Simulation summary

| crystal | symmetry | functional | result | measured |
|---|---|---|---|---|
| Fe2 O3 | Imm2 | harmonic phonons (r2SCAN, with PBEsol+U's Born charges) | frequency of the lowest-lying optic mode at the Brillouin-zone centre (r²SCAN, imaginary taken as negative) 92 cm-1; maximum Γ-point phonon frequency ω_max (r²SCAN, no non-analytic term correction) 852 cm-1; lowest wavenumber of the cell-doubling phonons calculated with r2SCAN (negative if imaginary) 25 cm-1; largest-magnitude imaginary frequency in the r2SCAN phonon spectrum (shown as negative, 0 if none) 0 cm-1; highest frequency in the r²SCAN phonon dispersion 927 cm-1; centre of gravity of the r²SCAN vibrational density of states 356 cm-1 | Fe2 O3 (corundum-type alpha, R-3c): highest zone-centre phonon 614 cm⁻¹ (powder, Raman) |
| Ge1 Sc1 Ta1 | P4/nmm | r2SCAN, harmonic | frequency of the lowest-lying optic mode at the Brillouin-zone centre (r²SCAN, imaginary taken as negative) 128 cm-1; maximum Γ-point phonon frequency ω_max (r²SCAN, no non-analytic term correction) 239 cm-1; lowest wavenumber of the cell-doubling phonons calculated with r2SCAN (negative if imaginary) 45 cm-1; largest-magnitude imaginary frequency in the r2SCAN phonon spectrum (shown as negative, 0 if none) 0 cm-1; highest frequency in the r²SCAN phonon dispersion 244 cm-1; centre of gravity of the r²SCAN vibrational density of states 174 cm-1 | - |
| Ge1 S2 | Ibam | r2SCAN+rVV10, harmonic | frequency of the lowest-lying optic mode at the Brillouin-zone centre (r²SCAN, imaginary taken as negative) 78 cm-1; maximum Γ-point phonon frequency ω_max (r²SCAN, no non-analytic term correction) 455 cm-1; lowest wavenumber of the cell-doubling phonons calculated with r2SCAN (negative if imaginary) 17 cm-1; largest-magnitude imaginary frequency in the r2SCAN phonon spectrum (shown as negative, 0 if none) 0 cm-1; highest frequency in the r²SCAN phonon dispersion 455 cm-1; centre of gravity of the r²SCAN vibrational density of states 234 cm-1 | - |
| Ga5 Ir6 Zn1 | Immm | r2SCAN, harmonic | frequency of the lowest-lying optic mode at the Brillouin-zone centre (r²SCAN, imaginary taken as negative) 82 cm-1; maximum Γ-point phonon frequency ω_max (r²SCAN, no non-analytic term correction) 239 cm-1; lowest wavenumber of the cell-doubling phonons calculated with r2SCAN (negative if imaginary) 54 cm-1; largest-magnitude imaginary frequency in the r2SCAN phonon spectrum (shown as negative, 0 if none) 0 cm-1; highest frequency in the r²SCAN phonon dispersion 264 cm-1; centre of gravity of the r²SCAN vibrational density of states 155 cm-1 | - |
| O5 Y2 Zr1 | C2/c | r2SCAN, harmonic | frequency of the lowest-lying optic mode at the Brillouin-zone centre (r²SCAN, imaginary taken as negative) 53 cm-1; maximum Γ-point phonon frequency ω_max (r²SCAN, no non-analytic term correction) 736 cm-1; lowest wavenumber of the cell-doubling phonons calculated with r2SCAN (negative if imaginary) -89 cm-1; largest-magnitude imaginary frequency in the r2SCAN phonon spectrum (shown as negative, 0 if none) -89 cm-1; highest frequency in the r²SCAN phonon dispersion 741 cm-1 | - |